HSE06 with spin–orbit coupling gives holes in Ba3CrO6 (space group Cmc21) a Seebeck coefficient at 300 K (doping 1e+18 per cm³) of 695 μV/K, a Seebeck coefficient at 300 K (doping 1e+19 per cm³) of 496 μV/K, a Seebeck coefficient at 300 K (doping 1e+20 per cm³) of 296 μV/K and a Seebeck coefficient at 300 K (doping 1e+21 per cm³) of 79 μV/K.
PET-OMAD-S (machine-learned potential) predicts that monoclinic K4AuBr2Cl (space group P2/m, monoclinic) has a shear modulus (Hill average) of 7.45 GPa, a Young's modulus (Hill average) of 18.84 GPa, a Poisson's ratio (Hill average) of 0.264, a longitudinal speed of sound in a polycrystal of 2.650 km/s, a transverse speed of sound in a polycrystal of 1.500 km/s and an elastic Debye temperature of 152.7 K.
DFT-r2SCAN predicts that monoclinic Gd2B5 (space group P21/c, monoclinic) has an interband ε2 (0.5 eV) of 46, an interband ε2 (0.75 eV) of 37, an interband ε2 (1 eV) of 28, an interband ε2 (1.25 eV) of 21, an interband ε2 (1.5 eV) of 17 and an interband ε2 (2 eV) of 15.
DFT-r2SCAN gives orthorhombic Ag4ZnAl (space group Cmmm, orthorhombic) a states at the Fermi level of 0.24 per eV per atom.
r²SCAN+rVV10 predicts that tetragonal Ba4InTe5 (space group I4, tetragonal) has a sizes of spin moments (with spin-orbit coupling, In) of 0.19 μB.
WC predicts that tetragonal WO3 (space group P4/ncc, tetragonal) (remark: doubtful: the cell's symmetry or starting geometry may have kept it from a lower structure) has a hole mass (harmonic mean over directions) of 1.516 m_e.
DFT-r2SCAN gives the (101) surface of NaNb3O8 (space group Ibam) (ending in half a plane of O over O) an outer atoms move out from slab middle (O) of -0.26 Å.
DFT-r2SCAN predicts that MnRh2As (space group Immm) has a resistivity times mean free path along worst axis of 20.7 ×10⁻¹⁶ Ω m² and a spin polarisation of current of 30 %.
DFT-r2SCAN predicts that rhombohedral CaReO3 (space group R-3c, rhombohedral) has a largest atomic moment of 1.20 μB, a magnetisation of 0.00 T and a lead of parallel spins over the best other order of -418 meV per magnetic atom.
PBEsol+DMFT at 600 K with a fixed double counting gives C15 HfCo2 a magnetic ions' share of the states at the poorer edge of the gap by DMFT, taken as 0 if there is no gap or a wide band sets it of 0.00 % and a mean lasting moment of the Co atoms by DMFT of 0.29 μB.
r²SCAN with HSE06 band edges gives La replacing Hg in wurtzite-stannite Cu2HgSiSe4 (defect formation energy minimized over growth conditions) a formation energy with Fermi level at valence band top (charge +1) of 0.76 eV and a formation energy with Fermi level at valence band top (charge 0) of 1.80 eV.
DFT-r2SCAN gives monoclinic MgPd2Ga8 (space group C2/m, monoclinic) an interband ε2 (3 eV) of 13 and an interband ε2 (5 eV) of 5.1.
r²SCAN with HSE06's shift gives germanium-arsenic-antimony-selenium glass (11 at.% Ge, 18 at.% As, 15 at.% Sb and 56 at.% Se) (remark: a learned potential made the glass; this method failed a lab check: Tauc gap, between like materials) a calculated Tauc gap of 1.508 eV.
r²SCAN with spin–orbit coupling gives p-type conduction in cubic Au2Bi (space group Fd-3m, cubic) (remark: The undoped crystal's own electrons and holes change the coefficient by 10 μV/K or more up to 10²¹ per cm³ at 300 K, up to 10²¹ at 600 K and up to 10²¹ at 900 K, and the second set's often at heavier doping and lower temperature too. Those values, of which some even have their sign reversed, hang on the overlap, and on giving electrons and holes the same relaxation time. r2SCAN can close a real gap) a Seebeck coefficient at 900 K (doping 1e+18 per cm³) of -4 μV/K, a Seebeck coefficient at 900 K (doping 1e+19 per cm³) of -4 μV/K, a Seebeck coefficient at 900 K (doping 1e+20 per cm³) of -3 μV/K and a Seebeck coefficient at 900 K (doping 1e+21 per cm³) of -2 μV/K.
DFT-HSE06 gives C15H18O4S (space group P-1) a calculated least direct gap of 5.06 eV and a calculated band gap with spin-orbit coupling of 5.05 eV.
DFT-r2SCAN gives tetragonal Sr2ScAg3 (space group P4/mmm, tetragonal) a density of states within about 0.2 eV of the Fermi level of 0.760 states/eV per atom, a Drude plasma energy (mean over directions) of 4.286 eV, a Drude plasma energy (in the basal plane) of 4.668 eV, a Drude plasma energy (along c) of 3.396 eV, a resistivity times mean free path, ρλ (mean over directions) of 13.76 10⁻¹⁶ Ω m² and a resistivity times mean free path, ρλ (in the basal plane) of 11.99 10⁻¹⁶ Ω m².
DFT-HSE06 predicts that cubic Cu3Mn4O12 (space group Im-3, cubic) has a calculated least direct gap of 0.95 eV.
optPBE-vdW gives the (101) surface of tetragonal Ba3In2O4S2 (space group I4/mmm, tetragonal) (d_slab = 4.2 Å) a surface electron affinity of 4.0 eV.
rMS-RPBEl predicts that wurtzite GaN (space group P63mc) (+1.2% uniaxial strain along [11-20]) has a volume of 12 Å³ per atom. In the lab, unstrained GaN (P63mc) shows a volume of 11.52 Å³/atom (diffraction).
diffusion Monte Carlo on cohesion (with LDA's fixed nodes, against r²SCAN) predicts that rock-salt BaO (space group Fm-3m, cubic) has a correction by diffusion Monte Carlo to the cohesive energy of -0.19 eV per atom.
SCAN+rVV10 predicts that a (110)-oriented film of InSb (t ≈ 8 Å, outermost Sb atoms replaced with As) has a work function of 4.9 eV.
r²SCAN+rVV10 with HSE06 band edges predicts that P21/m HfSe3(001) on Pnma GdAlO3(001) (remark: 4f levels left out) has a valence offset (film less substrate) of 1.51 eV and a conduction offset (film less substrate) of -4.50 eV.
r²SCAN+rVV10 predicts that amorphous Hf51Al36Zr13 oxide (remark: a learned potential made the glass) has a harmonic heat capacity (100 K) of 0.133 J/(g K), a harmonic heat capacity (150 K) of 0.209 J/(g K), a harmonic heat capacity (200 K) of 0.272 J/(g K), a harmonic heat capacity (250 K) of 0.321 J/(g K), a harmonic heat capacity (300 K) of 0.357 J/(g K) and a harmonic heat capacity (400 K) of 0.406 J/(g K).
DFT-PBEsol gives Ba2BeN2 (space group I4/mmm) (-0.75% uniaxial strain along [100]) (remark: doubtful) a mean electronic relative permittivity of 6.763 and a long-wavelength refractive index (mean over directions) of 2.601.
DFT-r2SCAN gives tetragonal Sc3Co2Ni (space group P4/mmm, tetragonal) a mean interband ε2 from 800 to 2500 nm of 18.
DFT (LDA) predicts that orthorhombic BaCu4Ag (space group Cmmm, orthorhombic) (compare: mixture) has a volume in LDA of 16.48 Å³ per atom and a formation energy in LDA of -0.002 eV per atom.
DFT-r2SCAN predicts that Eu3SbO7 (space group Cmcm) has an energy above hull of 0.0 meV/atom, a cohesive energy of 5.41 eV/atom, a density of 7.51 g/cm³ and a formation energy with spin-orbit coupling of -2.786 eV/atom.
DFT-r2SCAN gives rhombohedral Sc3Cu2Zn7 (space group R-3m, rhombohedral) an interband ε2 (0.5 eV) of 87, an interband ε2 (0.75 eV) of 50, an interband ε2 (1 eV) of 28, an interband ε2 (1.25 eV) of 19, an interband ε2 (1.5 eV) of 14 and an interband ε2 (2 eV) of 8.1.
DFT-r2SCAN predicts that orthorhombic Ba2Rh2Cu (space group Immm, orthorhombic) has an interband ε2 (3 eV) of 16 and an interband ε2 (5 eV) of 5.1.
DFT-HSE06 gives Zn vacancy in SrZnPF (space group P4/nmm) a transition level above valence band (+2/0) of 0.04 eV, a transition level below conduction band (+2/0) of 1.67 eV, a transition level above valence band (0/-2) of 0.30 eV and a transition level below conduction band (0/-2) of 1.41 eV.
DFT-r2SCAN gives K3Ta2BiO9 (space group P-3m1) (+2.25% biaxial strain in the (0001) plane, other dimensions held) a lowest optical phonon at the zone centre (negative if imaginary) of 85.49 cm⁻¹.
DFT-r2SCAN predicts that trigonal HfNi2P2 (space group P-3m1, trigonal) has an elastic constant (C11) of 278 GPa, an elastic constant (C12) of 111 GPa, an elastic constant (C13) of 127 GPa, an elastic constant (C33) of 278 GPa, an elastic constant (C44) of 78.8 GPa and an elastic constant (C14) of 18.7 GPa.